Calculated properties

Q: What does r2SCAN give for Mo2Fe3Si (P63/mmc, #194)?
A: The K0 is 218 GPa.

Q: What does r2SCAN give for La3CuGe (C2/m, #12)?
A: The product of resistivity and electron mean free path along the least favourable axis is 44.3 ×10⁻¹⁶ Ω m² and the spin polarisation of the current is 18 %.

Task: estimate the r2SCAN+rVV10 result for Ag3Cr(NH3)6(CN)6·2H2O (P-1, #2).
Answer: stiffness matrix element C44 9.8 GPa, stiffness matrix element C55 4.9 GPa, stiffness matrix element C66 9.8 GPa, stiffness matrix element C14 -1.1 GPa, stiffness matrix element C15 -0.5 GPa and stiffness matrix element C16 -2.2 GPa

Q: What does r2SCAN give for YPS (Pnma, #62)?
A: The vibrational contribution to the free energy at 50 K is 41 meV atom⁻¹, the vibrational contribution to the free energy at 100 K is 39 meV atom⁻¹, the vibrational contribution to the free energy at 200 K is 26 meV atom⁻¹, the vibrational contribution to the free energy at 298 K is 3 meV atom⁻¹, the vibrational contribution to the free energy at 600 K is -109 meV atom⁻¹ and the vibrational contribution to the free energy at 1000 K is -315 meV atom⁻¹.

Q: What does r2SCAN give for monoclinic barium carbonate (P21/m, #11)?
A: The square root of the per-axis mean-square displacement (MSD) of Ba at 298 K is 0.101 angstrom, the square root of the per-axis mean-square displacement (MSD) of C at 298 K is 0.104 angstrom and the square root of the per-axis mean-square displacement (MSD) of O at 298 K is 0.130 angstrom.

Q: What does r2SCAN give for a lithium–vacancy defect pair (Li_Zn–V_Zn) in zinc monoxide?
A: The ΔE relative to the closest pair (lowest found, q = -3, d = 4.56 Å) is -0.30 eV.

Q: What does PBEsol give for MnFePtNi (Pmmm) (+1.5% biaxial strain in the (001) plane)?
A: The distance from platinum to the furthest atom in its first coordination sphere is 2.620 angstrom and the (001) out-of-plane strain is -1.526 %.

Q: What does r2SCAN with HSE06 band edges give for an arsenic antisite on the boron site (As_B) in quartz-type boron arsenate (P3121, #152) (remark: further charges may be stable)?
A: The PL band width W(300 K) for electron capture by the +2 state is 0.86 eV.

Q: What does r2SCAN+SOC give for Ni9IrGa2 (P4/mmm, #123)?
A: The spin-only saturation magnetization μ₀M_s is 0.45 T.

Q: What does r2SCAN+U give for Sr2V(BO3)2 (R-3m, #166)?
A: The atomic volume is 12 A^3/atom.

Task: estimate the r2SCAN result for Ti5Ge3N (P63/mcm).
Answer: shear modulus μ 112 GPa, elastic modulus 272 GPa, negative ratio of transverse to axial strain 0.22, mass density 6.14 g/cm³, B 160 GPa and universal anisotropy 0.02

Q: What does r2SCAN+rVV10 give for C7H6N4O4 (P-1)?
A: The nearest-neighbour bond length d(H–N) is 1.01 angstrom, the nearest-neighbour bond length d(C–H) is 1.08 angstrom, the nearest-neighbour bond length d(O–N) is 1.23 angstrom, the N–N nearest-neighbor distance is 1.30 angstrom and the C–C nearest-neighbor distance is 1.37 angstrom.

Task: estimate the HSE06+SOC result for hole carriers in Cd3BeTe4 (I-42m, #121).
Answer: thermoelectric power (TEP) at 300 K with doping of 1e+18 per cubic centimetre 442 uV/K, thermoelectric power (TEP) at 300 K with doping of 1e+19 per cubic centimetre 259 uV/K, thermoelectric power (TEP) at 300 K with doping of 1e+20 per cubic centimetre 110 uV/K and thermoelectric power (TEP) at 300 K with doping of 1e+21 per cubic centimetre 30 uV/K

Q: What does HSE06 give for Na3HoEr2Te6 (C2/m) (remark: 4f levels left out)?
A: The calculated minimum direct band gap is 2.50 eV, the calculated band-gap energy (incl. SOC) is 1.50 eV and the calculated lowest direct energy gap with spin–orbit effects is 2.36 eV.

Task: estimate the HSE06 result for rhombohedral β-cuprous thiocyanate.
Answer: calculated minimum direct band gap 3.77 eV
When CuSCN (rhombohedral beta-CuSCN, R3m) is measured, the smallest direct gap is 3.84 eV (film, UV-vis absorption).

Task: estimate the r2SCAN result for cubic K2LiAlF6 (Fm-3m).
Answer: energy above the ground-state hull 0.0 meV atom⁻¹, energy of cohesion 4.71 eV/atom and mass density 3.15 g/cm³
In experiments on K2LiAlF6 (high-temperature form, P3m1), the density is 2.998 g/cm³ (single crystal, X-ray density, X-ray diffraction).

Task: estimate the r2SCAN result for LiCu2SbS4 (I-42m).
Answer: Li-projected mean phonon frequency 328 cm^-1, Cu-projected mean phonon frequency 111 cm^-1, Sb-projected mean phonon frequency 148 cm^-1 and S-projected mean phonon frequency 242 cm^-1

Task: estimate the HSE06 result for Rb3GaO3 (C2/m, #12).
Answer: high-frequency relative permittivity 2.80, refractive index (RI) 1.67, optical birefringence 0.055, normal-incidence reflectivity from ε∞ 0.063 and optical polarizability 12.5 Å³ per formula unit

Q: What does HSE06 give for H on O's site in amorphous Nb2O5 (remark: this method failed its lab check; a learned potential made the glass; the carrier often lies away from the defect)?
A: The site-to-site spread (1σ) of the (+1/-1) transition level above the valence band maximum is 0.17 eV.

Task: estimate the r2SCAN result for Sr5Ga2N4 (Cmce) (at 600 K).
Answer: median mean free path (MFP) of heat-conducting phonons 14 nm, median group velocity of heat-carrying phonons 2.4 km/s and median lifetime of heat-carrying phonons 5.9 ps

Task: estimate the r2SCAN result for Y6Co2Pd (Immm).
Answer: partial DOS of Y 4d states at EF per eV and Y atom 0.91, partial DOS of Co 3d states at EF per eV and Co atom 0.59 and partial DOS of Pd 4d states at EF per eV and Pd atom 0.13

Q: What does Boltzmann equation in PET-OMat, on a structure that the potential relaxed and DFT didn't give for K2NaNi3O6 (P-1, #2) (temperature: 300)?
A: The mean LTC at 300 K (phonon Boltzmann equation, machine-learned force field) is 2.17 W/mK, the maximum directional lattice thermal conductivity κ_lat at T = 300 K (BTE with MLIP force constants) is 4.65 W/mK, the lowest principal lattice thermal conductivity (LTC) at 300 K from a phonon BTE calculation with a machine learning potential (MLP) is 0.78 W/mK, the lattice thermal conductivity anisotropy ratio κ_max/κ_min at 300 K (BTE, machine-learned potential) is 5.99, the average lattice thermal conductivity without isotope scattering at 300 K from the Boltzmann transport equation with a machine-learned interatomic potential is 2.21 W/mK and the MLIP-BTE average phonon linewidth normalized by frequency at 300 K is 3.70 %.

Q: What does r2SCAN give for Rh4AuZn5 (P4/mmm, #123)?
A: The DOS at EF with SOC is 0.34 per eV per atom.

Task: estimate the HSE06 result for Ir2PtNi (Cmcm, #63).
Answer: calculated electronic band gap 0.0 eV

Task: estimate the r2SCAN result for LaEuAl3O7 (P21, #4).
Answer: m*_DOS (electrons) 0.32 m₀, 300 K effective density of conduction-band states NC 4.6e+18 per cm³, spacing of the two lowest conduction bands in the spin channel of the CBM 0.73 eV, spin splitting between the conduction band edges 0.15 eV, hole DOS mass mdh 40 m₀ and effective DOS Nv (T = 300 K) 6.4e+21 per cm³

Task: estimate the HSE06 result for TaNbTi2C3 (R3m, #160).
Answer: calculated electronic band gap 0.0 eV

Task: estimate the PBE+U result for FeGe(OH)6 (P1, #1).
Answer: K0 73 GPa
Experimentally, FeGe(OH)6 (tetragonal stottite, P42/n) has a bulk modulus of 78.4 GPa (single crystal, 300 K, high-pressure single-crystal X-ray diffraction).

Task: estimate the HSE06 result for interfacial sulfur impurity on germanium lattice sites, NiGe(101) on Ge(111) (1.79×10¹⁴ cm⁻²) (remark: an idealized interface; the same calculation in r2SCAN failed its lab check).
Answer: n-type Schottky barrier ΦBn 0.36 eV and SBH for holes 0.39 eV

Q: What does r2SCAN give for SrMnOS (Pnma)?
A: The EFG Vzz (S) is -2.92 ×10²¹ V/m², the electric field gradient asymmetry η at the sulfur nucleus is 0.78, the S NQCC (absolute value) is 4.90 MHz and the highest S NQR frequency is 2.69 MHz.

Q: What does r2SCAN give for SrTiGe2O7 (C2, #5)?
A: The K0 is 121 GPa.

Task: estimate the r2SCAN shifted to the HSE06 gap result for orthorhombic disilver chromate.
Answer: RI (long-wavelength limit) 2.49, high-frequency relative permittivity 6.22, index of refraction at 589 nm 2.83, Δn(λ → ∞) 0.050, Δn at 589 nm 0.142 and direct absorption edge (α = 1 μm⁻¹) 2.55 eV

Task: estimate the PET-OMAD-S (machine-learned potential) result for ordered In0.8Ga0.2P0.6Sb0.4 (R3m, #160).
Answer: minimum optical phonon frequency ω_min at the Γ point (imaginary modes negative) 26.67 cm^-1